Calculated properties

compound; symmetry; case; method; remark; result; measured
Al3BN2P2; P-4m2; -; r2SCAN; -; formation energy -0.91 eV per atom; -
CaBe2Ge2-type CeNi2As2; -; -; r2SCAN; -; "density 8.17 g/cm³; energy above competing phases -34 meV/atom; cohesive energy 4.71 eV/atom; states at Fermi level 0.63 per eV per atom"; -
LuTl3; #221; -; PBEsol; -; "density 13.07 g/cm³; mean distance to the nearest neighbour 3.284 Å; lattice constant a 4.644 Å; mean distance from the Tl site to its 12 nearest neighbours 3.284 Å"; a = 4.653 Å (diffraction)
La2LuCl9; #176; -; HSE06; -; "calculated least direct gap 5.67 eV; density 4.14 g/cm³; energy above competing phases 52 meV/atom"; -
Ba2CuZrO5; #123; -; the learned potential PET-MAD, at its own relaxed structure and not DFT's; -; "volume in a learned potential, at its own relaxed structure 15.18 Å³ per atom; formation energy in a learned potential, at its own relaxed structures -2.765 eV per atom; energy above rivals in a learned potential, at its own relaxed structures 72 meV per atom"; -
RbLaS2; #166; +2.4% biaxial strain parallel to (10-10), zero out-of-plane strain; PBEsol; -; static dielectric constant 13.9; -
Mo3NiB3; #63; -; r2SCAN; -; "width of the hyperbolic range of photon energy 0.00 eV; chroma C* 6; lightness L* 81; redness a* -1; yellowness b* 6; least plasma energy over polarisations 3.53 eV"; -
HfPtSe2Te2; #6; 2D form, 2-layer slab; LDA; -; cleavage energy 0.38 J/m²; -
Th2(CN2)N2; #194; -; HSE06; -; calculated band gap 3.13 eV; -
orthorhombic Ca3Mn2O7; #36; -; r²SCAN+U; -; "density 4.28 g/cm³; energy above competing phases 5 meV/atom"; -
TiSnC2; #115; -; PBEsol; -; elastic Debye temperature 427.2 K; -
antiperovskite Sr3NBi; -; -; PBEsol; -; volume 27.8 Å³ per atom; -
Ce2Be10C7; #139; -; PBE; -; formation energy -0.19 eV per atom; -
Li3Ba2Mn3As5; #119; -; r2SCAN; -; magnetic moment 1.00 μB per atom; -
Nb2Te; P4/nmm; -; r²SCAN+rVV10; -; magnetic moment 0.00 μB per atom; -
CuAu-ordered In0.5Ga0.5Sb; -; neutral antisite indium on the gallium sublattice (In_Ga), pure-element reservoirs, 32-atom supercell; PBE; doubtful; formation energy 0.05 eV; -
InBO3; #155; -; optB86b-vdW; -; volume 10.9 Å³ per atom; InBO3 (R-3c): volume 10.36 Å³/atom (296 K, diffraction)
EuIn2P2; #194; -; r²SCAN+rVV10; -; "density 5.84 g/cm³; energy above competing phases -44 meV/atom; cohesive energy 3.75 eV/atom; states at Fermi level 0.03 per eV per atom"; density 5.799 g/cm³ (hexagonal, single crystal, 90 K, X-ray density from lattice parameters)
La2InSn2; #127; -; r2SCAN; -; volume 30.5 Å³ per atom; -
Cr3TiO6; #1; gap: HSE06, wavelength: 589, thickness: 500; r²SCAN+U; -; calculated Kane energy of the transition across the least direct gap 0.05 eV; -
Ni3In2S2; #166; -; r2SCAN; -; "density 6.94 g/cm³; energy above competing phases -66 meV/atom; cohesive energy 4.01 eV/atom; states at Fermi level 0.42 per eV per atom"; -
Tb3Mg11Ru2; P-3m1; -; r2SCAN; "4f moments left out; the magnetic order is undecided"; magnetic moment 0.03 μB per atom; -
Sr2AuAs; Fm-3m; -; r2SCAN; -; "density 6.74 g/cm³; energy above competing phases 41 meV/atom; cohesive energy 3.58 eV/atom"; -
CsLuZnTe3; Cmcm; -; r2SCAN; -; formation energy -1.26 eV per atom; -